Simulation summary

At the r2SCAN+rVV10 level, Ba2CdThTe5 (Cmc21) shows an electron occupation of the 5p subshell per barium atom of 6.0, a barycentre of the filled part of the Ba 5p band referenced to the valence band edge E_v of -12.91 eV, an electron occupation of the 4d subshell per cadmium atom of 10, a barycentre of the filled part of the Cd 4d band referenced to the valence band edge E_v of -8.19 eV, an electron occupation of the 6d subshell per thorium atom of 2.4 and an electron occupation of the 5f subshell per thorium atom of 0.6. At the DFT (r2SCAN) level, triclinic BaInBF₆ (P1) (remark: signs depend on the cell's orientation) shows a Pockels tensor component r42 of 0.98 pm/V, a Pockels tensor component r62 of -0.90 pm/V, a Pockels tensor component r11 of -0.89 pm/V, a Pockels tensor component r13 of -0.64 pm/V, a Pockels tensor component r61 of 0.51 pm/V and a Pockels tensor component r23 of -0.38 pm/V. At the DFT (r2SCAN) level, tetragonal NbNa₂RbO₄ (I-42m) shows a K_0 of 43 GPa. According to r2SCAN+U+rVV10, TlFeBr4 (I41/amd) has an absolute value of the nuclear quadrupole coupling constant of bromine of 167 MHz and a position of the highest-frequency peak in the bromine NQR spectrum of 85.0 MHz. At the DFT (r2SCAN) level, tetragonal RhRu₂V₃ (P4/mmm) shows a formation energy per atom of -0.30 eV atom⁻¹. At the SevenNet-l3i5+D3(BJ) (machine-learned potential) level, monoclinic RbCsP₂F₈ (C2) shows a frequency of the lowest Γ-point optical mode (negative values denote imaginary frequencies) of 39.67 cm-1. According to r2SCAN with HSE06 band edges, the a-ZrO₂–crystalline TiW interface (remark: a learned potential made the glass; doubtful) has an E_F − E_v at the interface of 4.116 eV. At the HSE06 with r2SCAN's spin-orbit shift level, GeSe/InSe bilayer shows a computed band gap E_g of the bottom layer of 2.388 eV and a computed band gap E_g of the top layer of 1.819 eV. At the DFT (r2SCAN) level, trigonal Al₂CuPt₃ (P3m1) (+1.2% biaxial strain in the (0001) plane) shows a frequency of the lowest Γ-point optical mode (negative values denote imaginary frequencies) of 34.71 cm-1. At the r2SCAN+rVV10 level, triclinic C₂₈H₂₉ClCuN₃O₄ (P1) shows an electron occupation of the 2p subshell per carbon atom of 2.8, a barycentre of the filled part of the C 2p band referenced to the valence band edge E_v of -5.68 eV, an electron occupation of the 2p subshell per oxygen atom of 4.7, a barycentre of the filled part of the O 2p band referenced to the valence band edge E_v of -4.31 eV, an electron occupation of the 3p subshell per chlorine atom of 1.4 and a barycentre of the filled part of the Cl 3p band referenced to the valence band edge E_v of -8.87 eV. According to DFT (r2SCAN), tetragonal InFeNb₂ (P4/mmm) has a real part of the dielectric function at 633 nm of 2.8 and an imaginary part of the relative permittivity at 633 nm of 27. According to DFT (r2SCAN), rhombohedral OsThH₆ (R-3m) (at 2 GPa) has a frequency of the lowest Γ-point optical mode (negative values denote imaginary frequencies) of 68.63 cm-1, an ε_∞ (isotropic average) of 8.268, a directionally averaged long-wavelength refractive index of 2.875 and a birefringence Δn (n_e − n_o) of 0.080. At the DFT (r2SCAN) level, tetragonal AuCu₄Sr₂Sb₃ (P-4m2) shows an interband part of Im ε(ω) at a photon energy of 3 eV of 12 and an interband part of Im ε(ω) at a photon energy of 5 eV of 7.1. At the DFT (r2SCAN) level, Y2B4C (Immm) shows a rigidity modulus of 133 GPa and an E of 314 GPa. At the DFT (r2SCAN) level, BaCu2Zn3 (P6/mmm) shows an avg. Bader vol. (Ba) of 25.2 Å³, an avg. Bader vol. (Cu) of 16.4 Å³ and an avg. Bader vol. (Zn) of 17.7 Å³. According to DFT (r2SCAN), rhombohedral VCuO₃ (R3c) has a ρ of 5.45 g/cm3, an energy above the convex hull of competing phases of 62 meV per atom and an E_coh per atom of 5.27 eV atom⁻¹. At the DFT (r2SCAN) level, monoclinic neodymium orthophosphate (P2₁/c) shows a main component V_zz of the EFG tensor at P of -1.03 ×10²¹ V/m² and a η_Q(P) of 0.47. According to r2SCAN+U+rVV10, hexagonal VKCl₃ (P6₃/mmc) has a mean-field transition temperature T_MF of 564 K and a Weiss constant θ of -605 K. According to hybrid DFT (HSE06), Mg on Al's site next to a vacancy of O in rhombohedral LaAlO3 (R-3c) (remark: a level of Mg_Al–v_O may be missing) has a net spin moment at charge +2 of 1 μ_B, a net spin moment at charge +1 of 0 μ_B, a net spin moment at charge 0 of 1 μ_B and a net spin moment at charge -1 of 0 μ_B. At the r2SCAN+rVV10 level, a random alloy of WTe0.5Se1.5 (P63/mmc) shows a formation energy per atom of -0.47 eV atom⁻¹. At the DFT (r2SCAN) level, orthorhombic Zr₃CN₂ (Immm) shows a K_0 of 251 GPa. According to TM, monoclinic CuCoY₄S₂ (Pm) has a N(E) within ~0.4 eV of E_F of 0.683 states/eV per atom. According to HSE06 + SOC, mobile electrons in monoclinic Ga₃AsS₃ (Cm) has a Seebeck coefficient α for a doping density of 1e+18/cm³ at 900 K of -501 μV/K, a Seebeck coefficient α for a doping density of 1e+19/cm³ at 900 K of -312 μV/K and a Seebeck coefficient α for a doping density of 1e+20/cm³ at 900 K of -162 μV/K. According to r2SCAN+rVV10, orthorhombic Al₂MgSiP₄ (Pmn2₁) has a formation energy per atom of -0.61 eV atom⁻¹. According to mBEEF, Se(Au)⁰ in orthorhombic Au₂NaKSe₂ (Amm2) (24-atom cell) has a net spin magnetic moment per cell of 1 μ_B and a maximum site-projected spin moment of 0.211 μ_B. At the DFT (r2SCAN) level, monoclinic GaY₃OS (P2₁/m) shows an interband part of Im ε(ω) at a photon energy of 3 eV of 5.9 and an interband part of Im ε(ω) at a photon energy of 5 eV of 4.8. According to r2SCAN+rVV10, orthorhombic InHg₂KSe₄ (I222) has an E(VB) − E(VB−1) of 0.09 eV. According to PBEsol+D3, InGa3Sb4 (I-42m) (remark: doubtful: it includes the strain energy of another functional's geometry) has a formation energy per atom of -0.11 eV atom⁻¹. At the r2SCAN+U level, trigonal CoBa₃Sb₂O₉ (P-3m1) shows a magnetic moment of 0.00 μB per atom. Experiment gives CoBa3Sb2O9 (P63/mmc) a saturation moment per atom of 0.1293 μB (single crystal, in a saturating field, along c, 1.3 K, pulsed-field magnetization above the 32.8 T saturation field). At the hybrid DFT (HSE06) level, tetragonal GaIrRh₆ (P4/mmm) shows a computed VBM–CBM gap of 0.00 eV. At the hybrid DFT (HSE06) level, Hf(Zr) (6-fold site) in monoclinic FeZr₁₀Sb₅ (C2) (1 in 20) (remark: doubtful: it includes the strain energy of another functional's geometry) shows a substitutional energy of 0.27 eV. According to DFT (r2SCAN), CoIn8 (P-62m) has an elastic stiffness C11 of 73.6 GPa, an elastic stiffness C12 of 42.8 GPa, an elastic stiffness C13 of 34.9 GPa, an elastic stiffness C33 of 64.9 GPa and an elastic stiffness C44 of 19.0 GPa.